Computed values

According to r2SCAN, FeGe16Si6O44(PO4) in P1 (remark: the magnetic order is undecided) has a largest atomic magnetic moment of 3.73 μ_B, a net magnetization of 0.06 T and an energy of the lowest non-ferromagnetic order relative to the ferromagnetic state of 0.0 meV per magnetic atom.

At the r2SCAN's bands fitted to HSE06's (with spin-orbit coupling) level, Ga2GeSe in I-42d, #122 (temperature: 600, bands: hse06, doping: 20) shows a band gap (+) or band overlap (−) of the band structure used, in HSE06 with SOC of 1.22 eV.

According to r2SCAN, CaMg2Rh2 in P4/mbm has an average volume per atom of 18 A^3/atom.

According to the Bethe-Salpeter equation (on r2SCAN's bands), ilmenite-type TlSbO3 has a Bethe-Salpeter binding energy E_b of the first singlet exciton of 0.390 eV, an E(first bright exciton) − E(S_1) of 0.000 meV, an energy of the first non-dark singlet exciton relative to the lowest singlet of 0.000 meV, a total oscillator strength of the lowest bright exciton of 0.53 per nm³, a f_osc (first bright exciton, optimal polarization) of 1.6 per nm³ and an E(S_1) − E(T_1) of 82.9 meV.

At the r2SCAN level, Cd2SnGeP4 in I-4, #82 (+3.6% biaxial strain in the (100) plane, other dimensions held) shows a frequency of the lowest Γ-point optical mode (negative values denote imaginary frequencies) of 64.76 cm^-1.

According to G0W0 with the Wannier-Mott model (from r2SCAN), GaS in R-3m (remark: estimated for the indirect exciton, with the direct one at 2.87 eV, and with the binding by the Wannier-Mott model) has a theoretical optical gap E_opt from G_0W_0 plus the Bethe-Salpeter equation of 2.79 eV. Experiment gives GaS (3-layer polytype, R-3m) a band gap of 2.55 eV (film, room-temperature photoluminescence).

At the r2SCAN level, ZrPd2Pt8 in C2/m, #12 shows a ħω_p of 3.19 eV, a Fermi-surface rms average of v_F of 2.23 ×10⁵ m/s, a figure of merit ρ_0λ of 12.9 ×10⁻¹⁶ Ω m², a ħω_p,min of 3.08 eV, a highest plasma frequency ω_p in any direction of 3.30 eV and a ρλ product along the best axis of 12.2 ×10⁻¹⁶ Ω m².

At the r2SCAN level, Sc6Co2In in Immm, #71 shows a 3d-projected local density of states at the Fermi level per eV per scandium atom of 0.74, a 3d-projected local density of states at the Fermi level per eV per cobalt atom of 0.48, a 5s-projected local density of states at the Fermi level per eV per indium atom of 0.015 and a 5p-projected local density of states at the Fermi level per eV per indium atom of 0.19.